DFT results

Cs3Bi2Br9 perovskite by r2SCAN → a 8.032 angstrom, c lattice constant 9.931 angstrom; vs measured: a = 7.98, c = 9.87 Å (powder X-ray diffraction)
monoclinic Pb6Se5 in #12, indium atom occupying a lead lattice site (In_Pb) (site 2 of 2), 1 in every 18 substituted by r2SCAN (remark: doubtful: the cells may differ in a second way, such as a distortion that only some of them made, so their differences needn't come from the stated change) → a 7.423 angstrom, b lattice parameter 12.91 angstrom, c lattice constant 7.496 angstrom, mean distance between the dopant and its 5 nearest neighbours 3.193 angstrom, change in average atomic volume 0.600 %
rhombohedral Sc4InAl2N7 in #166, at 3 GPa by r2SCAN → a 3.110 angstrom, c lattice constant 53.11 angstrom, density 5.001 g/cm^3, mean nearest-neighbour (NN) spacing 2.181 angstrom, shortest center-to-vertex distance in the Al coordination polyhedron 2.111 angstrom, distance from Al to its farthest first-shell neighbor 2.131 angstrom
TiPd2Sn in I4/mmm by PBEsol → a 4.250 angstrom, c lattice constant 7.160 angstrom, density 9.745 g/cm^3, mean nearest-neighbour (NN) spacing 2.778 angstrom; vs measured: a = 4.588, c = 6.045 Å (polycrystal, low-temperature powder XRD)
CsBa2SnS4Cl in P21/c by vdW-DF2 → a 10.225 angstrom, b lattice parameter 9.129 angstrom, c lattice constant 12.954 angstrom, ∠(a, c) 90.91 deg
SC16 GaAs, zinc atom occupying a gallium lattice site (Zn_Ga), 1 in every 16 substituted by r2SCAN → a 6.949 angstrom, change in average atomic volume -0.574 %
monoclinic MgZn5CdO7 in #8 by HSE06 → a 23.52 angstrom, b lattice parameter 3.272 angstrom, c lattice constant 4.619 angstrom, density 5.486 g/cm^3, mean nearest-neighbour (NN) spacing 1.989 angstrom, angle β between the conventional lattice vectors a and c 101.3 deg
orthorhombic Y2ScInN4 in #47 by r2SCAN → a 3.376 angstrom, b lattice parameter 4.739 angstrom, c lattice constant 6.730 angstrom, density 6.069 g/cm^3, mean nearest-neighbour (NN) spacing 2.351 angstrom, shortest center-to-vertex distance in the In coordination polyhedron 2.370 angstrom
Sb8Se9 in R-3m, -1% biaxial strain in the (0001) plane by r2SCAN+D3(BJ) → a 4.017 angstrom, c lattice constant 100.0 angstrom, density 6.005 g/cm^3, mean nearest-neighbour (NN) spacing 2.827 angstrom, shortest center-to-vertex distance in the Se coordination polyhedron 2.783 angstrom, distance from Se to its farthest first-shell neighbor 2.985 angstrom
tetragonal MgMnSe2 in #123, at 10 GPa by PBEsol (remark: not the ground state) → a 3.638 angstrom, c lattice constant 15.47 angstrom, density 5.769 g/cm^3, mean nearest-neighbour (NN) spacing 2.542 angstrom, shortest center-to-vertex distance in the Mn coordination polyhedron 2.511 angstrom, distance from Mn to its farthest first-shell neighbor 2.573 angstrom
orthorhombic La4CoBiSb in #38, -1.5% uniaxial strain parallel to [100] by r2SCAN → a 4.764 angstrom, b lattice parameter 5.218 angstrom, c lattice constant 16.96 angstrom, density 7.445 g/cm^3, mean nearest-neighbour (NN) spacing 2.897 angstrom, shortest center-to-vertex distance in the La coordination polyhedron 2.382 angstrom
Ca2NbN3 in Cmc21, C substituting for N (5-fold site), 16.7% C by HSE06 → a 11.40 angstrom, b lattice parameter 6.707 angstrom, c lattice constant 5.253 angstrom, mean separation between the doped site and its nearest neighbour (NN) 2.030 angstrom, change in average atomic volume 3.657 %
Ag2CuAl3 in P3m1 by r2SCAN → a 2.873 angstrom, c lattice constant 13.01 angstrom, density 6.434 g/cm^3, mean nearest-neighbour (NN) spacing 2.662 angstrom
tetragonal BaPtSn3 in #107 by r2SCAN → a 4.929 angstrom, c lattice constant 11.16 angstrom, density 8.429 g/cm^3, mean nearest-neighbour (NN) spacing 2.862 angstrom, mean Sn NN distance 2.683 angstrom; vs measured: a = 4.85 Å (single crystal, single-crystal X-ray diffraction)
rhombohedral Sb2Te3 in #166, gold atom occupying an antimony lattice site (Au_Sb), 1 in every 14 substituted by r2SCAN+D3(BJ) → a 4.248 angstrom, c lattice constant 30.63 angstrom, mean distance between the dopant and its 6 nearest neighbours 2.952 angstrom, change in average atomic volume -2.453 %
monoclinic PdSe2 in #12 by PBEsol → a 6.496 angstrom, b lattice parameter 3.757 angstrom, c lattice constant 4.721 angstrom, density 7.620 g/cm^3, mean nearest-neighbour (NN) spacing 2.514 angstrom, angle β between the conventional lattice vectors a and c 90.07 deg; vs measured: PdSe2 (distorted pyrite-type orthorhombic, Pbca): density = 6.77 g/cm³